Simulation summary

Formula & Space group & System & Functional & Remark & Result & observed \\
\hline
AlAu2 & Fmmm, no. 69 & - & r2SCAN meta-GGA & - & density of states within about 0.4 eV of the Fermi level 0.215 states/eV per atom & - \\
ordered CdS0.75Te0.25 & Pmn2_1, no. 31 & - & DFT (PBEsol) & - & volume 26.8 Å³/atom & - \\
gallium(III) iodate (Ga(IO3)3) & P6_3, no. 173 & - & HSE06 hybrid DFT & - & computed band gap 4.91 eV & optical gap 3.94 eV (at an unstated temperature, by optical measurement) \\
cobalt phosphoselenide (CoPSe) & P2_1/c, no. 14 & +2.4% biaxial strain in the (100) plane & HSE06 hybrid DFT & - & computed band gap 0.81 eV & - \\
AuPuBr6 & C2/m & - & r2SCAN+rVV10 & - & sizes of spin moments (with spin-orbit coupling, Au) 0.37 μB; sizes of spin moments (with spin-orbit coupling, Pu) 3.85 μB & - \\
Ba4Ca5Sr2 & C2/m, no. 12 & - & r2SCAN meta-GGA & - & nearest neighbours (Ba–Ca) 3.97 Å; nearest neighbours (Ba–Sr) 4.01 Å; nearest neighbours (Ca–Ca) 4.02 Å & - \\
Ca2CuAl7 & P-4m2 & - & r2SCAN meta-GGA & - & mean Bader charge (Ca) 1.36 e; mean Bader charge (Cu) -1.10 e & - \\
Ag2Ga2Te3S & C2 & (110) surface, ending in S over Ga and, on the other side, ending in Ag over Te & r2SCAN+rVV10 & - & mean surface energy 0.46 J/m²; mean tensile surface stress averaged over directions -0.1 N/m & - \\
Ba0.75Sr0.25Cu2O2 & I4_1/amd, no. 141 & random alloy & HSE06 hybrid DFT & - & computed band gap 2.71 eV & - \\
C3N6Ti2 & R-3c, no. 167 & (10-11) surface & r2SCAN meta-GGA & - & work function 4.44 eV & - \\
LaRhAu & Pmma & - & r2SCAN meta-GGA & - & states at the Fermi level per eV per atom of its element (La 5d) 0.55; states at the Fermi level per eV per atom of its element (La 4f) 0.055; states at the Fermi level per eV per atom of its element (Rh 4d) 0.63; states at the Fermi level per eV per atom of its element (Au 5d) 0.094 & - \\
Mo2GaB & P63/mmc & - & PET-MAD-S 1.6 (machine-learned potential) & without LO-TO splitting & highest zone-center phonon frequency 685 cm-1 & - \\
3C-carborundum & F-43m, no. 216 & Re replacing Si, in the growth that favours it most & r2SCAN with HSE06 band edges & - & formation energy with Fermi level at valence band top (charge +1) 2.42 eV; formation energy with Fermi level at valence band top (charge 0) 4.65 eV; formation energy with Fermi level at valence band top (charge -1) 7.41 eV & - \\
WFe4Ni & F-43m & - & HSE06 hybrid DFT & - & computed band gap 0.00 eV & - \\
yttrium monobismuthide (YBi) & Pm-3m, no. 221 & - & rMS-RPBEl & - & formation energy -0.71 eV/atom & YBi (NaCl type, Fm-3m): formation enthalpy -0.954 eV/atom \\
PbZn3S2Se2 & Cmm2 & - & HSE06 hybrid DFT & doubtful: it includes the strain energy of another functional's geometry & formation energy -0.67 eV/atom & - \\
In5Li5Ni3O15Zn2 & C2, no. 5 & - & r2SCAN meta-GGA & - & formation energy -1.72 eV/atom & - \\
ordered Si0.5Ge0.5 & P4_122, no. 91 & - & optB86b-vdW & - & computed smallest direct gap 0.415 eV & - \\
CuPuS3Sn & P2_1/m, no. 11 & - & r2SCAN meta-GGA & - & formation energy -1.09 eV/atom & - \\
GaAlO3 & P2/m & - & r2SCAN meta-GGA & doubtful & hole mass (harmonic mean over directions) 2.281 m_e & - \\
CsF6HgIn & Imma, no. 74 & - & r2SCAN meta-GGA & - & electrons per atom (filled shells, Cs 5p) 6.0; band centre from the valence band top (filled shells, Cs 5p) -5.84 eV; electrons per atom (filled shells, Hg 5d) 9.9; band centre from the valence band top (filled shells, Hg 5d) -3.90 eV; electrons per atom (filled shells, In 5s) 0.4; band centre from the valence band top (filled shells, In 5s) -5.37 eV & - \\
ZnTi3N2 & P63/mmc & - & PBEsol+DMFT at 600 K with a fixed double counting, paramagnetic & - & paramagnet's gap by DMFT 0.0 eV; mass enhancement by DMFT 1.18; electronic heat capacity coefficient γ by DMFT, per formula unit 6.0 mJ/(mol K²); largest instantaneous local moment along one axis by DMFT 1.55 μB; paramagnet's largest lasting local moment along one axis by DMFT 0.11 μB & - \\
As3AuCa2Cu4 & P-4m2, no. 115 & - & r2SCAN meta-GGA & - & resistivity times mean free path along worst axis 41.7 ×10⁻¹⁶ Ω m² & - \\
CuGaSc4 & Cm, no. 8 & - & r2SCAN meta-GGA & - & net magnetic moment 0.33 μB/atom & - \\
Rb2WBr2Cl4 & I4/mmm & - & r2SCAN+U+rVV10 & - & formation energy -1.56 eV/atom & - \\
PtRhZr4 & Cmmm, no. 65 & - & r2SCAN meta-GGA & - & colour CIELAB (L*) 82; colour CIELAB (a*) 2; colour CIELAB (b*) 4; colour CIELAB (C*) 4 & - \\
half-Heusler CdLiSb & - & - & r2SCAN+rVV10 & - & density 5.45 g/cm³; energy above competing phases -47 meV/atom; cohesive energy 2.37 eV/atom & - \\
Na2NpF6 & P321 & - & r2SCAN+U & - & electrons per atom (filled shells, Np 6d) 1.2; band centre from the valence band top (filled shells, Np 6d) -4.26 eV; electrons per atom (filled shells, Np 5f) 3.5; band centre from the valence band top (filled shells, Np 5f) -0.70 eV; electrons per atom (filled shells, F 2p) 5.6; band centre from the valence band top (filled shells, F 2p) -3.06 eV & - \\
Zr68Pt5Si8P19 glass (at.%) & - & - & r2SCAN meta-GGA & a learned potential made the glass; not converged & thermopower at 300 K 0.5 μV/K & - \\
AgAlSTe & I2_12_12_1, no. 24 & - & r2SCAN + spin-orbit coupling & - & undoped Seebeck coefficient (a, 900 K) -450 μV/K; undoped Seebeck coefficient (b, 900 K) -618 μV/K; undoped Seebeck coefficient (c, 900 K) -652 μV/K & - \\
As3Ca5H & P6_3/mcm, no. 193 & - & r2SCAN meta-GGA & - & mean Bader charge (Ca) 1.39 e; mean Bader charge (As) -2.05 e; mean Bader charge (H) -0.81 e & - \\
Nb2Si2Ta & P4/mbm, no. 127 & - & TPSS & - & density of states within about 0.2 eV of the Fermi level 0.605 states/eV per atom & - \\